First-principles data

Y3PdAl5 (P-62m), (10-10) surface, 6.0 Å film
functional: r²SCAN
specific surface energy: 1.53 J m⁻²

CdHgZnTe3 (Pmm2)
functional: r²SCAN
lowest zone-center optical phonon frequency (negative if imaginary): 21.54 cm^-1
mean κ_lat (T = 300 K): 1.509 W/(m K)
direction-averaged lattice contribution to the thermal conductivity at 300 K with every element isotopically pure: 1.518 W/(m K)

Cl7 Cu2 Rb3 (Ccce, #68)
functional: r²SCAN+rVV10
maximum phonon frequency: 323 cm^-1
ωLO,max at Γ: 323 cm^-1
average phonon frequency: 133 cm^-1
ΘD from the first moment of the phonon DOS: 256 K
width of the largest phonon bandgap: 19 cm^-1
zero-point energy: 24.8 meV/atom

NbBr3 (niobium tribromide) (P-1, #2)
functional: r²SCAN+rVV10
electron effective mass: 5.10 m₀

monoclinic gallium oxide, complex of an In dopant on a Ga site and a Ga self-interstitial
functional: HSE06
metastable (+3/+2) CTL above the VBM: 3.64 eV
metastable (+3/+2) CTL below the CBM: 0.54 eV
metastable (+2/+1) CTL above the VBM: 3.43 eV
metastable (+2/+1) CTL below the CBM: 0.75 eV

S3 Si1 Tl2 (P-1, #2), holes
functional: HSE06+SOC
Seebeck coefficient at 900 K and a carrier concentration of 1e+18 cm⁻³: 716 uV/K
Seebeck coefficient at 900 K and a carrier concentration of 1e+19 cm⁻³: 517 uV/K
Seebeck coefficient at 900 K and a carrier concentration of 1e+20 cm⁻³: 320 uV/K
Seebeck coefficient at 900 K and a carrier concentration of 1e+21 cm⁻³: 134 uV/K

C8H4ClNO2Te (P21/c)
functional: r²SCAN+rVV10
E_hull: 429 meV/atom
cohesive energy: 5.08 eV/atom
density ρ: 2.43 g cm⁻³
SOC-corrected formation energy: -0.063 eV/atom

Pd1 Pt1 Sn4 (P4/mmm, #123), Cu dopant on a Pt site, 1 out of 4
functional: r²SCAN+D3(BJ)
remark: doubtful: it includes the strain energy of another functional's geometry
substitution energy E_sub: 1.57 eV

LiCaAlF6 (P-31c)
functional: r²SCAN
atomic volume: 11.6 Å³/atom
experiment: volume = 11.57 Å³/atom (diffraction)

Ag2 Ge1 S4 Sn1 (Pmn21, #31), Ag monovacancy, at the defect's most favorable μ limit
functional: r²SCAN with HSE06 band edges
formation energy (EF = Eg/2): 0.16 eV

Co2 In1 Sc3 (P4/mmm, #123)
functional: r²SCAN
interband contribution to ε2 at 3 eV: 17
interband contribution to ε2 at 5 eV: 8.9

O8 S2 Si1 (C2/m, #12)
functional: r²SCAN+rVV10
E(VB) − E(VB−1): 0.03 eV

Al3 Ge2 Sc3 Zn1 (P-62m, #189)
functional: r²SCAN
shear modulus G: 61.6 GPa
E: 152 GPa
Poisson ratio (ν): 0.24
density ρ: 4.48 g cm⁻³
bulk modulus (K): 96.3 GPa
universal elastic anisotropy index: 0.07

Ba2 Co1 Cu2 N2 (Cmce, #64)
functional: PBEsol
magnetization M: 0.16 μB/atom

Y2Pt4Ge3Si (P-4m2)
functional: r²SCAN
electronic density of states near the Fermi level (within about 0.4 eV): 0.444 states/eV per atom

As4 Te5 (P21/m, #11)
functional: HSE12s
calculated smallest direct gap: 1.503 eV

Cs1 K1 Na1 Sb1 (P-3m1, #164), uniaxial ε_[11-20] = -4.5%, ε⊥ = 0
functional: PBEsol
lowest zone-center optical phonon frequency (negative if imaginary): 36.75 cm^-1

PtAl2 (platinum dialuminide) (Pnma, #62)
functional: r²SCAN
density of states at the Fermi energy including spin-orbit interaction: 0.27 per eV per atom
atomisation energy per atom including spin-orbit effects: 4.96 eV/atom

Al1 Pd1 Zn1 (I4mm, #107)
functional: r²SCAN
hyperbolic window width: 0.00 eV
average interband ε₂ between 800 and 2500 nm: 16

Na2Se (110) [Fm-3m] on top of ScNbO4 (010) [P2/c]
functional: r²SCAN+rVV10 with HSE06 band edges
VBO (Na2Se − ScNbO4): 2.11 eV
CBO (Na2Se − ScNbO4): -0.0780 eV

RuTe2 (Pa-3), F on Te's site
functional: DD-RSH-CAM
(+1/0) CTL above the VBM: 0.58 eV
(+1/0) CTL below the CBM: 0.00 eV

Cd2 S1 Se2 Zn1 (Cmc21, #36), -2.4% uniaxial deformation along [100]
functional: HSE06
unit cell dimension a: 12.30 Å
unit-cell edge length b: 7.301 Å
cell parameter along the c axis: 6.801 Å
density ρ: 5.223 g cm⁻³
average nearest-neighbor distance ⟨dNN⟩: 2.456 Å
shortest bond length from Se to its first coordination sphere: 2.464 Å

HfZn16 (Cmcm)
functional: r²SCAN
main component Vzz of the EFG tensor at Hf: 2.09 ×10²¹ V/m²
Hf-site field-gradient asymmetry parameter: 0.48
size of the Hf NMR quadrupolar coupling CQ: 170 MHz
highest-frequency Hf NQR line: 35.6 MHz

Ba3 P4 Si2 (C2/c, #15)
functional: r²SCAN+SOC
VB spin splitting: 0.00 meV
k-linear spin-splitting coefficient of the valence band: 0.00 eV Å
conduction-band spin splitting: 0.00 meV
conduction-band spin-splitting constant α: 0.00 eV Å